Computed values

[HSE06+BSE] beta-cristobalite SiO2 [I-42d], +3% uniaxial strain along [100], other dimensions held: E_B of the lowest-lying direct exciton = 1.318 eV, index of refraction at 589 nm (excitons included) = 1.511 [experiment: unstrained SiO2 (quartz, P3121): refractive index 1.55 (visible range); unstrained SiO2 (α-quartz, P3121): exciton binding energy 0.6 eV (single crystal, approximate, absorption edge minus first exciton peak)]
[HSE06+BSE] CsC2O2 [C2/m], -2.4% uniaxial strain along [010]: E_B of the lowest-lying direct exciton = 2.895 eV
[HSE06+BSE] Al5N6Sc [P31m]: E_B of the lowest-lying direct exciton = 0.408 eV, E_X (lowest bright state) = 4.807 eV, index of refraction at 589 nm (excitons included) = 2.273
[G0W0+BSE] C8H26Al2N4 [P-1], at 1.5 GPa: E_B of the lowest-lying direct exciton = 1.006 eV, E_X (lowest bright state) = 5.134 eV, index of refraction at 589 nm (excitons included) = 1.721
[HSE06+BSE] CHCl3 [P63], at 3 GPa: E_B of the lowest-lying direct exciton = 2.338 eV, E_X (lowest bright state) = 4.857 eV, index of refraction at 589 nm (excitons included) = 1.827
[HSE06+BSE] Mg3Nb2O8 [C2/m]: E_B of the lowest-lying direct exciton = 1.688 eV, E_X (lowest bright state) = 4.698 eV, onset of the high-absorption region (α ≥ 10/μm) = 5.256 eV, reflectance (589 nm) = 10.71 %, real refractive index (589 nm) = 1.973
[HSE06+BSE] wolframite-type ScTaO4 [P2/c]: E_B of the lowest-lying direct exciton = 0.678 eV, E_X (lowest bright state) = 5.307 eV, index of refraction at 589 nm (excitons included) = 2.261
[G0W0+BSE] H4Si [C2/c], at 2 GPa: E_B of the lowest-lying direct exciton = 0.869 eV, E_X (lowest bright state) = 8.213 eV, index of refraction at 589 nm (excitons included) = 1.749
[HSE06+BSE] orthorhombic CKN [Pmmn], strained +2.25% in shear between [001] and [100]: E_B of the lowest-lying direct exciton = 3.264 eV, E_X (lowest bright state) = 3.873 eV, index of refraction at 589 nm (excitons included) = 1.554 [experiment: unstrained CKN (Fm-3m): refractive index 1.41 (single crystal, at 589 nm, 298 K)]
[HSE06+BSE] AlO4ScZn [R3m], +1.2% strain applied along the [0001] axis: E_B of the lowest-lying direct exciton = 0.486 eV, E_X (lowest bright state) = 4.505 eV, index of refraction at 589 nm (excitons included) = 2.005
[G0W0+BSE] Br2ClK3 [P-3m1]: E_B of the lowest-lying direct exciton = 0.982 eV, E_X (lowest bright state) = 6.648 eV, index of refraction at 589 nm (excitons included) = 1.617
[HSE06+BSE] zircon-type O4SiZr, +4.5% biaxial strain parallel to (110): E_B of the lowest-lying direct exciton = 0.862 eV, E_X (lowest bright state) = 5.491 eV, index of refraction at 589 nm (excitons included) = 2.066 [experiment: unstrained O4SiZr (zircon, I41/amd): refractive index 1.95 (average)]
[HSE06+BSE] AlBN2 [Pmc2_1], at 2 GPa: E_B of the lowest-lying direct exciton = 0.392 eV, E_X (lowest bright state) = 5.737 eV, index of refraction at 589 nm (excitons included) = 2.199
[HSE06+BSE] F3MgTl fluoroperovskite: E_B of the lowest-lying direct exciton = 0.564 eV, E_X (lowest bright state) = 4.710 eV, index of refraction at 589 nm (excitons included) = 1.995
[HSE06+BSE] Na2AuGaF6 [C2/m], +0.5% biaxial strain in the (100) plane: E_B of the lowest-lying direct exciton = 3.169 eV
[HSE06+BSE] NaNbO3 [Pm-3m], at 2 GPa: E_B of the lowest-lying direct exciton = 0.299 eV, E_X (lowest bright state) = 3.549 eV, index of refraction at 589 nm (excitons included) = 2.487
[HSE06+BSE] CaO6SiTe [P-6c2], +4.5% strain applied along the [0001] axis: E_B of the lowest-lying direct exciton = 1.170 eV, E_X (lowest bright state) = 4.696 eV, index of refraction at 589 nm (excitons included) = 1.880
[HSE06+BSE] BiBr6CsLi2 [R-3], -0.5% biaxial strain parallel to (10-10): E_B of the lowest-lying direct exciton = 0.912 eV, E_X (lowest bright state) = 3.565 eV, index of refraction at 589 nm (excitons included) = 2.084
[G0W0+BSE] teepleite (BClH4Na2O4): E_B of the lowest-lying direct exciton = 1.216 eV, index of refraction at 589 nm (excitons included) = 1.575 [experiment: refractive index 1.519 (at 589 nm, in the basal plane)]
[HSE06+BSE] Cl6In2MnPb [R-3]: E_B of the lowest-lying direct exciton = 0.619 eV, index of refraction at 589 nm (excitons included) = 2.219
[HSE06+BSE] Ag2CsKO4 [C2], -3% biaxial strain parallel to (001): E_B of the lowest-lying direct exciton = 1.978 eV, E_X (lowest bright state) = 1.737 eV
[HSE06+BSE] GaLi2O4Sc [I-4], keeping the Li2GaAlO4 lattice: E_B of the lowest-lying direct exciton = 0.735 eV, E_X (lowest bright state) = 5.857 eV, index of refraction at 589 nm (excitons included) = 1.879
[G0W0+BSE] NaLiAu2F8 [C2/m], +3.6% biaxial strain in the (001) plane: E_B of the lowest-lying direct exciton = 4.808 eV
[HSE06+BSE] ZnS2O7 [P-1]: E_B of the lowest-lying direct exciton = 1.590 eV, index of refraction at 589 nm (excitons included) = 1.642
[HSE06+BSE] CaO [P6_3/mmc], +1.5% biaxial strain parallel to (0001): E_B of the lowest-lying direct exciton = 0.680 eV, E_X (lowest bright state) = 4.480 eV, index of refraction at 589 nm (excitons included) = 2.043 [experiment: unstrained CaO (lime, cubic, Fm-3m): refractive index 1.84 (at 589 nm)]
[HSE06+BSE] In2ZrCl6 [P-3m1]: E_B of the lowest-lying direct exciton = 0.760 eV, index of refraction at 589 nm (excitons included) = 2.348
[HSE06+BSE] AsCl2F [Cm]: E_B of the lowest-lying direct exciton = 1.018 eV, E_X (lowest bright state) = 3.753 eV, index of refraction at 589 nm (excitons included) = 1.994
[HSE06+BSE] K3PS4 [I-43m]: E_B of the lowest-lying direct exciton = 1.007 eV, index of refraction at 589 nm (excitons included) = 2.084
[HSE06+BSE] B2Br5Cl [Pm]: E_B of the lowest-lying direct exciton = 2.904 eV, E_X (lowest bright state) = 3.650 eV
[G0W0+BSE] FNS [P-42_1c], at 2 GPa: E_B of the lowest-lying direct exciton = 1.355 eV, E_X (lowest bright state) = 4.673 eV, reflectance (589 nm) = 9.695 %, real refractive index (589 nm) = 1.904
[HSE06+BSE] O10SSeSn2 [C2]: E_B of the lowest-lying direct exciton = 0.938 eV, index of refraction at 589 nm (excitons included) = 1.819
[HSE06+BSE] MgO8P2Sn [C2/m], -1% biaxial strain parallel to (100): E_B of the lowest-lying direct exciton = 0.676 eV, index of refraction at 589 nm (excitons included) = 1.770